the Ta$_{2}$S homobilayer was studied in r²SCAN+rVV10 (remark: this method failed a lab check: work of separation), where its work of separation equals 0.698 J/m².
Within DFT-HSE06, Rb$_{2}$BrF$_{6}$ (#12) is found to have a sizes of the largest moments within atomic spheres (F) of 0.24 μB and a sizes of the largest moments within atomic spheres (Br) of 0.24 μB.
SnCd$_{4}$S$_{5}$ (#139) was studied in PET-OMAD-S (machine-learned potential), where its volume equals 20.4 Å³/atom.
Within DFT-r2SCAN, CrV$_{2}$Ti (#71) is found to have a log moment slope with log volume of 5.96 and a hydrostatic bulk modulus of 96.6 GPa.
Bi$_{2}$HfBa (#166) (+1% biaxial strain in the (0001) plane) was studied in DFT-PBEsol, where its lowest optical phonon at the zone centre (negative if imaginary) equals 73.38 cm⁻¹.
Ti$_{6}$CBr$_{12}$ (#2) was studied in DFT-HSE06, where its sizes of the largest moments within atomic spheres (Ti) equals 0.88 μB.
Within r²SCAN+rVV10, Sn$_{3}$CaSe$_{4}$ (#6) is found to have a formation energy of -0.90 eV/atom.
Within DFT-r2SCAN, SrZrSi2O7 (P21/c) (at 600 K) is found to have a lattice thermal conductivity within one 100 nm grain (a) of 1.9 W/(m K), a lattice thermal conductivity within one 100 nm grain (b) of 1.4 W/(m K) and a lattice thermal conductivity within one 100 nm grain (c) of 1.8 W/(m K).
Within r²SCAN+rVV10 with HSE06 band edges, Im-3m Fe(110) on I41/amd YVO4(100) (remark: this method failed a lab check: a barrier's change between two metals on one substrate) is found to have an electron barrier of 0.63 eV and a hole barrier of 3.82 eV.
Within DFT-r2SCAN, NaSbSe2 (R-3m) (+1.5% biaxial strain in the (11-20) plane) (remark: without LO-TO splitting) is found to have a highest zone-center phonon frequency of 190 cm-1.
The point defect $\mathrm{Si_{i}}$ in YSi$_{3}$N$_{5}$ (#19) (in the growth that favours it most) was studied in r²SCAN with HSE06 band edges, where its formation energy with Fermi level at valence band top (charge -2) equals 12.92 eV.
Cu$_{2}$Ba$_{3}$As$_{4}$ (#12) was studied in r²SCAN+rVV10, where its mean Bader basin volume (Ba) equals 27.3 Å³, its mean Bader basin volume (Cu) equals 17.9 Å³ and its mean Bader basin volume (As) equals 29.6 Å³.
Within DFT-HSE06, Cs2SiOS2 (P-1) is found to have a theoretical band gap of 4.48 eV.
Within DFT-r2SCAN, Pd$_{2}$Rh$_{3}$ (#166) (remark: metallic, and in good metals electrons carry most of the heat) is found to have a bulk over shear modulus of 2.39, a longitudinal sound speed of 5.50 km/s, a transverse sound speed of 2.85 km/s, a mean sound speed of 3.19 km/s, a Debye temperature of 392 K and a minimum lattice thermal conductivity of 1.1 W/(m K). Experiment gives Pd0.4Rh0.6 (alloy, Fm-3m) a Debye temperature of 397.5 K (calorimetric, Heat capacity at 1.4-4.2 K).
Within DFT-r2SCAN, InNi$_{4}$Mn (#216) is found to have a nearest neighbours (Ni–Ni) of 2.38 Å, a nearest neighbours (Mn–Ni) of 2.79 Å and a nearest neighbours (Ni–In) of 2.79 Å.
Zn$_{2}$AcCa (#225) was studied in DFT-r2SCAN, where its nearest neighbours (Ac–Zn) equals 3.29 Å and its nearest neighbours (Ca–Zn) equals 3.29 Å.
Within DFT-r2SCAN, K4BeF6 (Cc) is found to have a volume of 16.4 Å³/atom.
Within DFT-r2SCAN, Sn$_{2}$Cu$_{5}$S$_{7}$ (#5) is found to have a formation energy of -0.44 eV/atom.
Within DFT-r2SCAN, ZnCu$_{4}$La$_{2}$Si$_{3}$ (#115) is found to have a unscreened plasma energy of free electrons of 4.52 eV, a least unscreened plasma energy over polarisations of 3.85 eV, a lowest plasmon of 14.38 eV, a sunlight absorbed by an opaque piece of 43 %, a daylight through a 10 nm film of 32 % and a width of hyperbolic range of 0.00 eV.
Within r²SCAN with HSE06 band edges, the point defect $\mathrm{Be_{i}}$ in BeCdSe$_{2}$ (#33) (remark: further charges may be stable) is found to have a zero phonon line (hole capture at charge +1) of 1.81 eV, a relaxation energy (hole capture at charge +1) of 0.67 eV, a mean phonon energy (hole capture at charge +1) of 36 meV, a lower bound on the Huang Rhys factor (hole capture at charge +1) of 18.5, a classical barrier to nonradiative capture (hole capture at charge +1) of 0.48 eV and an emission peak if radiative (hole capture at charge +1) of 1.14 eV.
MnBa$_{2}$SeO$_{6}$ (#123) (on the lattice of Ba2MnTeO6) was studied in DFT-PBEsol, where its theoretical band gap equals 0.00 eV.
Ru2VSi (Fm-3m) was studied in r²SCAN+rVV10, where its spin moment of V equals 0.93 μB.
Within r²SCAN+rVV10, Au(111) on Si-terminated La$_{2}$SiO$_{5}$(010) (X1 oxyorthosilicate type) (remark: this method failed a lab check: a work of adhesion's change between two substrates) is found to have a work of separation of 0.68 J/m², a work of adhesion (at most twice the metal's surface energy) of 0.68 J/m² and a contact angle of 116 degrees.
MnSb$_{2}$F$_{12}$ (#2) was studied in r²SCAN+U+rVV10, where its gap slope with pressure equals -77.0 meV/GPa, its theoretical gap slope with log volume equals 1.61 eV, its theoretical least direct gap slope with log volume equals 1.58 eV, its log moment slope with log volume equals 0.00 and its hydrostatic bulk modulus equals 21.0 GPa.
AlFeCuO$_{4}$ (#4) (at 600 K) was studied in r²SCAN+U, where its lattice thermal conductivity within one 100 nm grain (a) equals 3.3 W/(m K), its lattice thermal conductivity within one 100 nm grain (b) equals 2.8 W/(m K) and its lattice thermal conductivity within one 100 nm grain (c) equals 2.7 W/(m K).
Hg$_{3}$AsSe$_{4}$I (#186) was studied in r²SCAN+rVV10, where its rms displacement at 298 K (Hg, c) equals 0.230 Å, its rms displacement at 298 K (Hg, perpendicular to c) equals 0.146 Å, its rms displacement at 298 K (As, c) equals 0.142 Å, its rms displacement at 298 K (As, perpendicular to c) equals 0.125 Å, its rms displacement at 298 K (Se, c) equals 0.155 Å and its rms displacement at 298 K (Se, perpendicular to c) equals 0.127 Å.
A Cu monovacancy (VCu) in hexagonal Dy3CuGeSe7 (P6_3) was studied in DFT-HSE06 (remark: further charges may be stable; 4f levels left out), where its transition level above valence band (+1/-1) equals 0.22 eV and its transition level below conduction band (+1/-1) equals 1.82 eV.
Within an optimally tuned hybrid with spin-orbit coupling, chalcopyrite AgAlSe2 (I-42d) is found to have a theoretical band gap of 2.92 eV. In experiments on it, the band gap is 2.7 eV (powder, diffuse reflectance).
Within DFT-PBEsol, Mg3Ru2PtSn3 (P-62m) is found to have a formation energy of -0.31 eV/atom.
Within r²SCAN+U, TiVF6 (Fm-3m) is found to have a Curie temperature of 35 K, a mean field temperature of 43 K, a Curie Weiss temperature of 43 K, a magnon bandwidth of 14 meV, a spin wave stiffness of 72 meV Å² and an exchange stiffness of 0.72 pJ/m.
Within r²SCAN with HSE06 band edges, the point defect $\mathrm{V_{O}}$ in β-hafnium molybdate (#15) (site 8f at 0.13 0.46 0.66, in the growth that favours it most) (remark: further charges may be stable) is found to have a formation energy with Fermi level in mid gap of 0.15 eV.
Within DFT-PBEsol, ZnMg$_{4}$O$_{5}$ (#71) (-3% biaxial strain in the (010) plane, other dimensions held) is found to have a theoretical band gap of 3.69 eV.